compound & method & unit cell volume \\
\hline
Cr3Ge (A15, Pm-3n, 8 atoms per cell) & experiment & 99.32 Å³, or 12.41 Å³ per atom \\
Er3Co11B4 (Ce3Co11B4 type, P6/mmm, 18 atoms per cell, 298 K) & experiment & 215 Å³, or 11.95 Å³ per atom \\
NiFe2O4 (inverse spinel, Fd-3m, Z = 8) & experiment & 574.9 Å³, or 10.27 Å³ per atom \\
AgLa3SnSe7 (hexagonal, P63, 24 atoms per cell, single crystal) & experiment & 631.5 Å³, or 26.31 Å³ per atom \\
Fe2P3(HO3)3 (P63/m, 34 atoms per cell, single crystal, single-crystal X-ray diffraction) & experiment & 410.5 Å³, or 12.07 Å³ per atom \\
La (α (hcp'), P63/mmc, 4 atoms per cell) & experiment & 148.7 Å³, or 37.17 Å³ per atom \\
EuSi2 (P6/mmm, 3 atoms per cell, diffraction) & experiment & 63.73 Å³, or 21.24 Å³ per atom \\
NaNdS2 (R-3m, hexagonal axes, Z = 3, powder, diffraction) & experiment & 289.9 Å³, or 24.16 Å³ per atom \\